Compound & Space group & System & Method & Remark & Result & lab value \\
\hline
Ni$_2$InRhO$_6$ & R3, no. 146 & - & r2SCAN & - & energy of formation -1.17 eV per atom & - \\
AgBiOTe & P4/nmm, no. 129 & - & r2SCAN & - & mean phonon frequency (Ag) 84 cm-1; mean phonon frequency (Bi) 74 cm-1; mean phonon frequency (O) 306 cm-1; mean phonon frequency (Te) 93 cm-1 & - \\
La$_3$GaI$_3$ & I4$_1$32, no. 214 & - & r2SCAN+rVV10 & - & volume 36.7 Å³ per atom & volume = 36.29 Å³/atom (293 K, diffraction) \\
RbPaAs2O6 & R-3 & - & r2SCAN & - & field gradient Vzz (Rb) -4.03 ×10²¹ V/m²; field gradient's asymmetry (Rb) 0.00; quadrupole coupling size (Rb) 13.0 MHz; highest NQR line (Rb) 6.51 MHz; field gradient Vzz (Pa) 0.81 ×10²¹ V/m²; field gradient's asymmetry (Pa) 0.00 & - \\
amorphous Ge39Te61 & - & - & r2SCAN with HSE06's shift & a learned potential made the glass & refractive index at 1550 nm 4.636 & - \\
NiPtAl$_2$ & P4/mmm, no. 123 & -0.8% axial strain in the [001] direction & SevenNet-l3i5 (machine-learned potential) & doubtful: it relaxed to a cell whose proportions differ from the given one's by over 8% & lowest optical phonon at the zone centre (negative if imaginary) 26.64 cm⁻¹ & - \\
ordered Ge$_{0.1875}$Si$_{0.8125}$ & P1, no. 1 & nitrogen at the germanium position, Wyckoff position 1a (0, 0, 0) & r2SCAN with HSE06 band edges & - & transition level above valence band (+1/0) 0.08 eV; transition level below conduction band (+1/0) 1.03 eV; transition level above valence band (0/-1) 0.84 eV; transition level below conduction band (0/-1) 0.26 eV & - \\
alpha-Zn$_3$P$_2$ & P4$_2$/nmc, no. 137 & - & r2SCAN & - & energy of formation -0.28 eV per atom & formation enthalpy = -159.1 kJ/mol, or -0.32969 eV/atom (298 K) \\
FeRh$_4$Zn$_3$ & Pmmm, no. 47 & - & r2SCAN & - & states at the Fermi level per eV per atom of its element (Fe 3d) 0.28; states at the Fermi level per eV per atom of its element (Rh 4d) 0.51; states at the Fermi level per eV per atom of its element (Zn 3d) 0.019 & - \\
TiAl$_{12}$ & Cmmm, no. 65 & - & r2SCAN & - & net moment 0.00 μB per atom & - \\
PtAu$_2$O$_5$ & P2$_1$/m, no. 11 & - & r2SCAN+rVV10 & - & volume 14.9 Å³ per atom & - \\
HfPd3Ga2 & P-3m1 & - & r2SCAN & - & resistivity times mean free path along worst axis 26.0 ×10⁻¹⁶ Ω m² & - \\
Ga2PaCl8 & C2/m & - & r2SCAN+rVV10 & - & theoretical band gap 1.08 eV & - \\
Ca$_2$AgGa$_5$ & Cmcm, no. 63 & - & r2SCAN & - & nearest neighbours (Ag–Ga) 2.54 Å; nearest neighbours (Ga–Ga) 2.56 Å; nearest neighbours (Ca–Ga) 3.10 Å; nearest neighbours (Ca–Ag) 3.24 Å & - \\
V$_3$Ir$_2$Pt$_3$ & Immm, no. 71 & - & r2SCAN & - & energy of formation -0.56 eV per atom & - \\
Ge & - & aluminum substitutional complexed with a gallium substitutional & HSE06 & - & binding energy (positive if they attract) (Al_Ge(-1) + Ga_Ge(-1) → Al_Ge–Ga_Ge(-2)) -0.63 eV & - \\
ZnNiSnO4 & Imma & at 600 K & r2SCAN+U & - & frequency below which heat is carried (50%) 62 cm-1; frequency below which heat is carried (90%) 144 cm-1 & - \\
Ag$_2$SnSe$_2$S & Cmc2$_1$, no. 36 & neutral silver-site vacancy, Ag-rich & r2SCAN+rVV10 & - & defect formation energy 0.61 eV & - \\
MgMn$_2$V$_4$O$_{12}$ & C2, no. 5 & - & r2SCAN+U & - & theoretical band gap 1.03 eV & - \\
rubidium calcium chloride (RbCaCl₃) & P4/mbm, no. 127 & on the lattice of RbSrCl3 & PBE0 & - & theoretical band gap 6.79 eV & - \\
BaVN$_2$ & Cmce, no. 64 & for T = 600 K & r2SCAN & - & lattice thermal conductivity 1.9 W/(m K); isotopically pure lattice thermal conductivity 1.9 W/(m K); lattice thermal conductivity in 100 nm grains 1.7 W/(m K); lattice thermal diffusivity 0.81 mm²/s; isochoric heat capacity 2.32 MJ/(m³ K); heat capacity weighted anharmonic linewidth percent of frequency 4.3 & - \\
Mg5CdO6 & C2/m & Cd vacancy, in the growth that favours it most & r2SCAN with HSE06 band edges & further charges may be stable & formation energy with Fermi level at valence band top (charge +2) 4.06 eV; formation energy with Fermi level at valence band top (charge -1) 3.76 eV; formation energy with Fermi level at valence band top (charge -2) 5.07 eV & - \\
CsPt$_2$Se$_3$ & R-3m, no. 166 & - & r2SCAN+rVV10 & - & shear modulus 16.3 GPa; Young's modulus 41.9 GPa; Poisson ratio 0.29; density 7.55 g/cm³; hydrostatic bulk modulus 28.9 GPa; universal anisotropy index 1.6 & - \\
BiGaHfO$_5$ & C2/c, no. 15 & - & r2SCAN & - & density 8.21 g/cm³ & - \\
monoclinic Pt$_3$Si & - & (010) slab, t$_{film}$ = 11.7 Å & PBEsol & - & theoretical band gap 0.00 eV & - \\
15R-ZnS & R3m & -4.5% uniaxial strain along [1-100] & PBEsol & - & lowest optical phonon at the zone centre (negative if imaginary) 45.92 cm⁻¹; mean electronic relative permittivity 6.083; long-wavelength refractive index (mean over directions) 2.466 & unstrained ZnS (F-43m): refractive index = 2.37 (at 589 nm); unstrained ZnS (phase not stated): electronic permittivity = 5.14 (298 K) \\
Zr$_2$Co$_2$Li & Immm, no. 71 & - & r2SCAN & - & density of states within about 0.4 eV of the Fermi level 0.779 states/eV per atom & - \\
BaRhIrO$_6$ & P312, no. 149 & for T = 600 K & r2SCAN & - & frequency below which heat is carried in 100 nm grains (50%) 65 cm-1; frequency below which heat is carried in 100 nm grains (90%) 269 cm-1 & - \\
KCo$_2$In$_9$ & P6/mmm, no. 191 & - & r2SCAN & - & electrons per atom (filled shells, K 3p) 6.0; band centre from the Fermi level (filled shells, K 3p) -15.29 eV; electrons per atom (filled shells, Co 3d) 8.0; band centre from the Fermi level (filled shells, Co 3d) -1.50 eV; electrons per atom (filled shells, In 5s) 1.1; band centre from the Fermi level (filled shells, In 5s) -5.43 eV & - \\
Sc6RuPd5 & Cmmm & - & r2SCAN & metallic, and in good metals electrons carry most of the heat & bulk over shear modulus 3.28; longitudinal sound speed 5.00 km/s; transverse sound speed 2.33 km/s; mean sound speed 2.62 km/s; Debye temperature 300 K; minimum lattice thermal conductivity 0.80 W/(m K) & - \\
MgAl$_4$ & I4/m, no. 87 & - & HSE06 & doubtful: it includes the strain energy of another functional's geometry & energy of formation 0.02 eV per atom & - \\
Tb2MgNi2Cd2 & Cmmm & (010) surface & r2SCAN & on the Cd side of (010), nearest to Cd & barrier to splitting gaseous H2 in r2SCAN 0.433 eV & - \\